Measured properties

Task: give the experimental result for H4C6BrNO2 (P21/c, Z = 4, 120 K, diffraction).
Answer: unit-cell volume 650.8 Å³

Task: give the experimental result for CsNbB2O6 (Pmn21, Z = 2, diffraction).
Answer: unit-cell volume 291.7 Å³